First-principles data

Formula; Space group; Case; Theory; Remark; Cell volume per atom [A^3/atom]; measured
Li2PbSe3; Imm2; -; LDA; -; 24.8; -
Ni₇Co₅; C2/m; -; PET-OMat-S (machine-learned potential); -; 10.8; -
SnGeSi₄; P3m1; -; LDA; -; 21.9; -
CuRuPdHf; P4/mmm; (1,1) superlattice; PBEsol; -; 14.7; -
Cu₂GeF₈; C2/m; -; r²SCAN+U+rVV10; -; 11.5; -
ZrYB₄; P6/mmm; (1,1) superlattice; optB88-vdW; -; 11.2; -
Mg3Hg2ZnSe6; P3m1; -; PET-MAD-S 1.6 (machine-learned potential); -; 26.9; -
Zr₃GeO₈; I4̄2m; -; PBEsol; -; 10.9; volume = 10.91 Å³/atom (diffraction)
ScBiS3; R3c; +2% biaxial strain in the (0001) plane; r²SCAN; -; 24.5; -
Ni₃MnGe₂; P6₃/mmc; -; r²SCAN; -; 12.4; -
Ni₂La₂Si; Cmcm; -; PBEsol; -; 20.9; -
PbSnO3; I4/mcm; -; r²SCAN; -; 13.5; PbSnO3 (Fd-3m): volume = 15.39 Å³/atom (diffraction)
AuGeAs2; C2/m; +3% biaxial strain in the (100) plane; MACE-MPA-0 (machine-learned potential); -; 22.2; -
NiFe₃S₆; R3̄; -; PBEsol; -; 14.1; -
Zr3SSe5; Cm; -; r²SCAN+D3(BJ); -; 25.1; -
Mn₃Ge; Pm3̄n; -; r²SCAN; -; 14.0; -
Mn2GaN; P63/mmc; -; PBEsol; -; 10.6; -
HgF₂; Pnma; -; r²SCAN; -; 13.0; HgF2 (Fm-3m): volume = 14.17 Å³/atom (diffraction)
NiPdTe4; P2/m; -; r²SCAN+rVV10; -; 23.6; -
CrMo₃; Cmmm; -; r²SCAN; -; 15.0; -
Bi₂MgEuRb₂; P4̄m2; -; r²SCAN+rVV10; -; 39.8; -
Pb0.733Y0.267Te; Fm-3m; random alloy; r²SCAN+rVV10; The cell didn't keep the structure that is given, since its atoms moved up to 1.7 Å from their sites, so its values are those of a distorted form; 33.6; -
C₈H₇ClO₂Ru; P1̄; (001) plane strained biaxially by +1%; r²SCAN+D3(BJ); -; 11.7; -
C₂H₄O₂SSe; Pc; -; HSE06+D3; -; 11.9; volume = 11.87 Å³/atom (173 K, diffraction)
AlGaCuPt; F4̄3m; -; r²SCAN; -; 13.8; -
Nb₂Hf₂N₃; I4/mmm; -; MACE-MPA-0 (machine-learned potential); -; 12.7; -
Nb₂Hf₂C₃As₂; R3̄m; -; r²SCAN; -; 14.4; -
InGaP2O8; C2; -; BEEF-vdW; -; 15.4; -
Bi₂CaO₄; R3̄m; -; r²SCAN+rVV10; -; 18.1; -
SnGe₂O₆; Pbcn; -; r²SCAN; -; 10.0; -
C₄H₁₀Te; P1; -; r²SCAN+D3(BJ); -; 9.6; -
Al5N2P2Sb; R3m; -; PBEsol; -; 17.1; -